C13H18N2O7 [P1] / r2SCAN+rVV10 / E above hull: 207 meV atom⁻¹ / cohesive energy: 4.71 eV per atom / D<sub>calc</sub>: 1.52 g/cm3
θ-Al2O3 [C2/m] / r²SCAN / dimensionless Fröhlich coupling strength for electrons: 1.62 / polaron binding energy for electrons: 164 meV / electron effective mass including polaronic renormalisation: 0.54 m_0 / α<sub>h</sub>: 4.90 / E<sub>b</sub> (hole polaron): 521 meV / average ħω_LO: 99 meV
4M-YSeF, (012)-oriented surface, top layer F, then Se / r²SCAN / computed surface electronic gap: 2.57 eV
scandium zirconium nitride ScZr<sub>4</sub>N<sub>5</sub> [#87] / r²SCAN / plasma energy: 7.05 eV / rms band velocity at the Fermi level: 8.84 ×10⁵ m/s / product of resistivity and mean free path: 9.20 ×10⁻¹⁶ Ω m² / ω<sub>p</sub>,min: 6.69 eV / ω<sub>p</sub>,max: 7.72 eV / electrical resistivity times electron mean free path (ρ·λ) for transport along the best axis: 7.89 ×10⁻¹⁶ Ω m²
Cs<sub>3</sub>Cd<sub>2</sub>Br<sub>2</sub>Cl<sub>5</sub> [#139] / r²SCAN / band gap E<sub>g</sub> neglecting spin-orbit coupling (r2SCAN): 2.97 eV
ZnO/Mg<sub>0.125</sub>Cd<sub>0.0625</sub>Zn<sub>0.8125</sub>O grown on ZnO(0001) / HSE06 + spin-orbit coupling (remark: this method failed a lab check: barrier for holes) / valence band offset ΔE<sub>v</sub> (positive if lower in Mg<sub>0.125</sub>Cd<sub>0.0625</sub>Zn<sub>0.8125</sub>O): 0.062 eV
Y8GeTe4S3 [R-3m] / r2SCAN+rVV10 / elastic stiffness constant C<sub>11</sub>: 138 GPa / elastic stiffness constant C<sub>12</sub>: 37.4 GPa / elastic stiffness constant C<sub>13</sub>: 54.4 GPa / elastic stiffness constant C<sub>33</sub>: 128 GPa / elastic stiffness constant C<sub>44</sub>: 62.9 GPa / elastic stiffness constant C<sub>14</sub>: -23.9 GPa
V2Cr2Al [R-3m] / r²SCAN (remark: The state that began with all its spins parallel has lost its moments, and lies 56 meV per spin above this order in r2SCAN, which is far less than parallel spins do in the model. So its spins don't follow the model, and none of these values can be relied on) / critical temperature for antiferromagnetic order: 1090 K / magnetic transition temperature from mean-field theory (MFT): 1720 K / Curie–Weiss θ: -2100 K / energy span of the magnon dispersion: 523 meV / max. magnon speed: 120 km s⁻¹ / magnon velocity (minimum): 79 km s⁻¹
C<sub>4</sub>H<sub>14</sub>CaN<sub>2</sub>O<sub>7</sub> [#2], mobile electrons / HSE06 + spin-orbit coupling / thermoelectric power (TEP) at 600 K with doping of 1e+18 per cubic centimetre: -710 μV K⁻¹ / thermoelectric power (TEP) at 600 K with doping of 1e+19 per cubic centimetre: -512 μV K⁻¹ / thermoelectric power (TEP) at 600 K with doping of 1e+20 per cubic centimetre: -312 μV K⁻¹ / thermoelectric power (TEP) at 600 K with doping of 1e+21 per cubic centimetre: -106 μV K⁻¹
potassium cerium bromide KCe<sub>2</sub>Br<sub>6</sub> [#12] / r2SCAN+U / magnetic moment per atom: 0.33 μB/atom
benitoite-type BaSi<sub>4</sub>O<sub>9</sub>, T = 300 K / r²SCAN / median phonon group velocity (heat-carrying modes, minimum-κ direction): 2.1 km s⁻¹ / median relaxation time of heat-carrying phonons along the lowest-κ direction: 4.2 ps
palladium gallium telluride Pd<sub>6</sub>GaTe [#123] / r²SCAN / cell volume per atom: 15.7 Å^3/atom
ScInGa<sub>2</sub> intermetallic [#123] / r²SCAN / elastic stiffness constant C<sub>11</sub>: 122 GPa / elastic stiffness constant C<sub>12</sub>: 53.1 GPa / elastic stiffness constant C<sub>13</sub>: 46.5 GPa / elastic stiffness constant C<sub>33</sub>: 147 GPa / elastic stiffness constant C<sub>44</sub>: 26.5 GPa / elastic stiffness constant C<sub>66</sub>: 33.8 GPa
palladium platinum arsenide Pd<sub>2</sub>PtAs [#63] / r²SCAN / Pd-4d N(E<sub>F</sub>) per eV per Pd atom: 0.30 / Pt-5d N(E<sub>F</sub>) per eV per Pt atom: 0.29 / As-4s N(E<sub>F</sub>) per eV per As atom: 0.091 / As-4p N(E<sub>F</sub>) per eV per As atom: 0.32
zinc-blende SiGe, vacancy–vacancy defect pair (v<sub>Ge</sub>–v<sub>Si</sub>), ordered mixed crystal / HSE06 (remark: v_Ge–v_Si can rearrange into a lower defect; v_Ge(-1) can rearrange into a lower defect) / binding energy of the complex (E<sub>F</sub> = E<sub>v</sub> + E<sub>g</sub>/2, energy released on pairing): 1.91 eV
strontium beryllium fluoride SrBeF<sub>4</sub> [#14] / r²SCAN / high-frequency dielectric constant: 2.10 / ionic dielectric constant ε<sub>ion</sub>: 5.17 / refractive index n: 1.45 / refractive index anisotropy (Δn): 0.010 / R (below E<sub>g</sub>): 0.034 / electronic polarizability α<sub>e</sub>: 4.73 Å³ per formula unit
GaAl3N4 [C2/m], -0.5% biaxial strain in the (001) plane / GLLB-SC / computed bandgap: 5.37 eV; vs measured: GaAl3N4 (alloy, P63mc): band gap = 5.2 eV (film, doped, 295 K, photoluminescence)
barium lanthanum sulfide Ba<sub>4</sub>LaS<sub>5</sub> [#87] / r2SCAN+rVV10 / Ba-5d N(E<sub>F</sub>) per eV per Ba atom: 0.41 / La-5d N(E<sub>F</sub>) per eV per La atom: 0.65 / La-4f N(E<sub>F</sub>) per eV per La atom: 0.096 / S-3p N(E<sub>F</sub>) per eV per S atom: 0.028
monoclinic ZrO<sub>2</sub> [#14], Mg–Ti defect pair (Mg<sub>Zr</sub>–Ti<sub>Zr</sub>) / HSE06 (remark: the host may rearrange around Mg_Zr–Ti_Zr(+2)) / net spin magnetic moment m<sub>s</sub> at defect charge +2: 2 Bohr magnetons
rock-salt TbSe [#225] / r²SCAN / free-carrier plasma energy without interband screening: 6.63 eV / first (lowest) plasmon energy: 2.77 eV / transparency window width above the plasmon energy: 0.00 eV / plasmonic quality factor −ε<sub>1</sub>/ε<sub>2</sub> at 633 nm: 3.1 / α<sub>s</sub> (opaque sample): 27 % / VLT (10 nm film): 79 %
Ni3Rh3Zn [R-3] / r²SCAN / Ni-site V<sub>zz</sub>: 2.25 ×10²¹ V/m² / (V<sub>xx</sub> − V<sub>yy</sub>)/V<sub>zz</sub> at the Ni site: 0.12 / absolute value of eQV_zz/h at the nickel nucleus: 8.80 MHz / maximum nickel nuclear quadrupole resonance (NQR) frequency: 4.41 MHz / Rh-site V<sub>zz</sub>: 1.66 ×10²¹ V/m² / (V<sub>xx</sub> − V<sub>yy</sub>)/V<sub>zz</sub> at the Rh site: 0.28
thorium rhenium boride ThReB<sub>4</sub> [#65] / r2SCAN + spin-orbit coupling (remark: The undoped crystal's own electrons and holes change the coefficient by 10 μV/K or more up to 10²¹ per cm³ at 300 K, up to 10²¹ at 600 K and up to 10²¹ at 900 K, and the second set's often at heavier doping and lower temperature too. Those values, of which some even have their sign reversed, hang on the overlap, and on giving electrons and holes the same relaxation time. r2SCAN can close a real gap. HSE06 gives these bands no gap) / undoped electrical conductivity over relaxation time along the c axis at 300 K: 160 ×10¹⁸ per Ω m s / undoped electrical conductivity over relaxation time along the c axis at 600 K: 160 ×10¹⁸ per Ω m s / undoped electrical conductivity over relaxation time along the c axis at 900 K: 160 ×10¹⁸ per Ω m s
Ag (100) contact to 1L-MoSSe (S side down) / r2SCAN+rVV10 / rigid work of separation: 0.801 J/m^2 / monolayer–substrate separation: 2.57 Å / contact work function: 4.36 eV
cobalt phosphide CoP<sub>2</sub> [#14], T = 300 K / r²SCAN / phonon frequency below which 50% of the heat is carried: 150 cm-1 / phonon frequency below which 90% of the heat is carried: 264 cm-1